DFT results

Formula & Space group & experiment & Method & Entropy of lattice vibrations at 50 K [J/(mol K)] & Entropy of lattice vibrations at 100 K [J/(mol K)] & Entropy of lattice vibrations at 200 K [J/(mol K)] & Entropy of lattice vibrations at 298 K [J/(mol K)] & Entropy of lattice vibrations at 600 K [J/(mol K)] & Entropy of lattice vibrations at 1000 K [J/(mol K)] \\
\hline
Tl3SbS3 & R3m & - & r²SCAN+rVV10 & 88.9 & 169.4 & 272.3 & 338.1 & 457.8 & 546.0 \\
Ni3P & Cmcm & Ni3P (I-4): standard entropy 106.3 J/(mol K) (298 K) & r2SCAN & 5.2 & 25.6 & 69.2 & 102.4 & 167.6 & 217.6 \\
hexagonal perovskite Ru2MgBa3O9 & - & - & r2SCAN & 27 & 96 & 231 & 340 & 572 & 754 \\
AlTlF4 & C2/c & - & r2SCAN & 27.6 & 61.2 & 118.8 & 163.8 & 256.8 & 330.6 \\
BaSb2O6 & P-31m & - & r2SCAN & 18.9 & 54.9 & 124.2 & 184.5 & 317.7 & 425.7 \\
Ca2Al3O8H3 & Cmce & - & r2SCAN & 10 & 48 & 142 & 232 & 438 & 616 \\
TaLa6O12 & R-3 & - & r2SCAN & 42 & 142 & 338 & 490 & 794 & 1030 \\
A-type Y2O3 & - & Y2O3 (cubic, Ia-3): standard entropy 99 J/(mol K) (298 K) & r2SCAN & 6.0 & 25.5 & 69.0 & 105.5 & 183.0 & 244.5 \\
ordered Hf0.5Zr0.5O2 & P21 & - & r2SCAN & 2.7 & 11.7 & 33.6 & 53.7 & 98.4 & 134.7 \\
Ba2SiS4 & P21/m & - & r²SCAN+rVV10 & 30.8 & 84.7 & 168.7 & 227.5 & 342.3 & 429.8 \\
CdI2-type MgI2 & - & standard entropy 31 cal/(mol K) (298 K) & r²SCAN+rVV10 & 24.6 & 57.6 & 102.3 & 130.8 & 182.1 & 220.2 \\
G-La2Si2O7 & P21/c & - & r2SCAN & 18 & 59 & 143 & 212 & 366 & 496 \\
PtCaF6 & P-31c & - & r2SCAN & 24.8 & 66.4 & 144.0 & 204.8 & 329.6 & 428.0 \\
Na4B2O5 & C2/c & - & r2SCAN & 11 & 53 & 141 & 212 & 364 & 493 \\
orthorhombic-I HfO2 & Pbca & HfO2 (P21/c): standard entropy 59.31 J/(mol K) (298.15 K, evaluated compilation) & r2SCAN & 3.0 & 12.9 & 35.4 & 55.5 & 100.2 & 136.5 \\
AlPO4 & I-4 & AlPO4 (phase not stated): standard entropy 90.8 J/(mol K) (single crystal, 298 K) & r2SCAN & 8.4 & 24.6 & 59.4 & 90.6 & 166.8 & 234.6 \\
Cu2BeSnSe4 & I-4 & - & r2SCAN & 36.8 & 102.4 & 205.6 & 276.8 & 409.6 & 510.4 \\
Cu3La3Sb4 & I-43d & - & r2SCAN & 51 & 159 & 311 & 406 & 578 & 705 \\
CuCoSnS4 & Imma & - & r2SCAN & 13.3 & 49.7 & 126.0 & 184.1 & 298.9 & 386.4 \\
Sb4Te3 & R-3m & - & r²SCAN+rVV10 & 68.6 & 157.5 & 268.1 & 336.0 & 457.1 & 546.0 \\
Te2SO7 & Pmn21 & - & r²SCAN+rVV10 & 22 & 65 & 142 & 205 & 346 & 464 \\
CrRhBr6 & C2 & - & r²SCAN+U+rVV10 & 41.6 & 112.8 & 222.4 & 296.0 & 431.2 & 532.0 \\
Rb2Zr(IO3)6 & R-3 & - & r2SCAN & 92 & 246 & 505 & 699 & 1107 & 1436 \\
MgSb2Te4 & R-3m & - & r²SCAN+rVV10 & 58.1 & 141.4 & 249.9 & 317.1 & 437.5 & 526.4 \\
AgTmSe2 & P212121 & - & r2SCAN & 33.2 & 78.4 & 138.8 & 177.2 & 245.6 & 296.4 \\
GaNiZnO4 & C2/c & - & r²SCAN+U & 4.2 & 23.1 & 72.1 & 118.3 & 221.9 & 306.6 \\
rhombohedral Bi2Te3 & - & standard entropy 62.4 cal/(mol K) (rhombohedral, 298 K) & r²SCAN+rVV10 & 55.5 & 122.5 & 203.0 & 251.5 & 338.0 & 401.5 \\
BaAs2O6 & P-31m & - & r2SCAN & 12.6 & 41.4 & 102.6 & 158.4 & 287.1 & 394.2 \\
Sr2CuO2Br2 & I4/mmm & - & r²SCAN+rVV10 & 22.4 & 74.2 & 160.3 & 220.5 & 336.7 & 424.2 \\
PdSrBaO3 & C2/m & - & r2SCAN & 15.6 & 52.8 & 119.4 & 168.6 & 265.8 & 340.2 \\
paralstonite BaCaC2O6 & - & - & r2SCAN & 16 & 58 & 137 & 197 & 327 & 440 \\
TaCa4N4 & P-1 & - & r2SCAN & 11.7 & 48.6 & 130.5 & 198.0 & 337.5 & 448.2 \\